Calculated properties

C₆H₁₂O₆Re₂S₂ (P1̄) by r²SCAN => calculated smallest direct gap 2.374 eV
ZnNi₃Mn₂ (P4/mmm) by r²SCAN => unscreened intraband plasma energy 5.94 eV, first (lowest) plasmon energy 14.30 eV, plasmonic quality factor −ε1/ε2 at 633 nm 0.17, solar-weighted absorptance of an optically thick sample 40 %, visible light transmittance of a 10 nm film 33 %, hyperbolic bandwidth 0.00 eV
alpha-tantalum hemicarbide (P3̄m1) by PBEsol+SOC => temperature coefficient of resistivity at 300 K 0.41 % per K, ρ(77 K) 3.7 μΩ cm, ρ_wire (8 nm, 300 K, best of three axes) 60 μΩ cm, current-weighted average electron MFP ⟨ℓ⟩ at 300 K 15 nm, transport relaxation time τtr (Drude model, 300 K) 27 fs, Wiedemann–Franz estimate of κe at T = 300 K 26 W m-1 K-1
Mg₄TeSe₂S (P4̄m2), nickel-for-magnesium substitution (NiMg), 2g (0, 0.5, 0.15) by r²SCAN+rVV10 with HSE06 band edges => FWHM at 300 K of the luminescence from hole capture by a centre of charge -1 0.28 eV
Ag2HgI4 (P-42m) by HSE06@PBE => calculated smallest direct gap 2.010 eV; vs experiment: Ag2HgI4 (I-4): band gap 2.45 eV (nanostructure, diffuse reflectance)
Zn₄Ni (I4/m) by r²SCAN => mean Bader basin volume V_Bader of Ni 13.2 Å^3, mean Bader basin volume V_Bader of Zn 12.8 Å^3
Pt₄Nd₃ (R3̄) by r²SCAN => ε2 at 0.5 eV excluding the intraband (Drude) term 63, ε2 at 0.75 eV excluding the intraband (Drude) term 37, ε2 at 1 eV excluding the intraband (Drude) term 33, ε2 at 1.25 eV excluding the intraband (Drude) term 30, ε2 at 1.5 eV excluding the intraband (Drude) term 24, ε2 at 2 eV excluding the intraband (Drude) term 23
Mo₀.₇₅W₀.₂₅Se₂/WSe₂ heterobilayer by r²SCAN+rVV10 => adhesion energy 17.43 meV Å⁻², interlayer distance d 3.538 angstrom, interlayer dipole step 0.037 eV